When monoclinic KSr₃Br₇ in C2/m is calculated with r2SCAN+rVV10, the volume is 34.5 Å³ per atom.

When a random solid solution of MnₓGa₁₋ₓNi (x = 0.5) in Pm3̄m is calculated with r2SCAN meta-GGA (remark: The cell didn't keep the structure that is given, since it was strained by 7%, so its values are those of a distorted form), the volume is 12.1 Å³ per atom.

We ran r2SCAN meta-GGA on tetragonal Sr₂IrPt₃Ge₄ in P4̄m2 and found that its volume is 19.3 Å³ per atom.

When orthorhombic Mg₂SiTe₄ in Pnma is calculated with r2SCAN+rVV10, the volume is 29.7 Å³ per atom.

We ran r2SCAN+U+rVV10 on trigonal RbMnNpBr₆ in P3̄1c and found that its volume is 36.5 Å³ per atom.

We ran r2SCAN+rVV10 on orthorhombic PdSiTe₄ in Cmc2₁ and found that its volume is 28.1 Å³ per atom.

We ran r2SCAN meta-GGA on B2 RuAl (-3.6% uniaxial strain along [001]) and found that its volume is 13.1 Å³ per atom. Experiment gives unstrained RuAl (Pm-3m) a volume of 13.39 Å³/atom (diffraction).

We ran r2SCAN meta-GGA on Y2NiRu in P4/mmm and found that its volume is 19.4 Å³ per atom.

We ran PET-OMAD-S (machine-learned potential) on tetragonal Ti₂TaBi in P4/mmm and found that its volume is 18.6 Å³ per atom.

When orthorhombic BaAgScTe₃ in Cmcm is calculated with r2SCAN meta-GGA, the volume is 31.0 Å³ per atom.

When monoclinic Al₂Si₂SO₅ in Cm is calculated with Hartree-Fock, the volume is 11.7 Å³ per atom.

When Ca2AgSn in Fm-3m is calculated with r2SCAN meta-GGA, the volume is 26.5 Å³ per atom.

We ran optB88-vdW on monoclinic SbTeSe₄ in P2/m and found that its volume is 27.6 Å³ per atom.

When hexagonal PtZnIn₂ in P6₃/mmc is calculated with DFT (PBEsol), the volume is 19.0 Å³ per atom.

When tetragonal Ag₆ZnIn in P4/mmm is calculated with r2SCAN meta-GGA, the volume is 17.4 Å³ per atom.

When PbIn2SnO6 in R-3 (at 1.5 GPa) is calculated with r2SCAN meta-GGA, the volume is 15.6 Å³ per atom.

When wurtzite-derived CdSnN₂ is calculated with r2SCAN+rVV10, the volume is 15.5 Å³ per atom.

When Y6SbTe3Se2 in C2/m is calculated with r2SCAN+rVV10, the volume is 27.3 Å³ per atom.

When monoclinic Ca₂Bi₂O₅ in P2₁/c is calculated with r2SCAN meta-GGA, the volume is 15.8 Å³ per atom.

When Cs2Sr2PAs in P4mm is calculated with PET-OMAD-S (machine-learned potential), the volume is 38.6 Å³ per atom.

When cubic Sc₂RuAl in Fm3̄m is calculated with HSE06 hybrid DFT, the volume is 17.6 Å³ per atom.

When monoclinic LiGaI₄ in P2₁/c is calculated with r2SCAN+rVV10, the volume is 35.9 Å³ per atom.

We ran DFT (PBEsol) on hexagonal Li₂NbVSe₄ in P6̄m2 and found that its volume is 17.0 Å³ per atom.

We ran HSE06+D3(BJ) on monoclinic AsOF in P2₁ (started as P1) and found that its volume is 16.6 Å³ per atom.